DFT results

crystal & space group & system & theory & min. Eg^dir (G0W0, HSE06 start) [eV] & G0W0 offset of the lowest direct gap above the band gap (HSE06 starting point) [eV] & experimental value \\
\hline
K2PdI6 & Fm-3m & start: HSE06 & G₀W₀@HSE06 & 1.06 & 0.03 & - \\
InBr (indium monobromide) & Cmcm & - & G₀W₀@HSE06 & 2.32 & 0.43 & smallest direct gap = 2.33 eV (2 K, polarised reflection) \\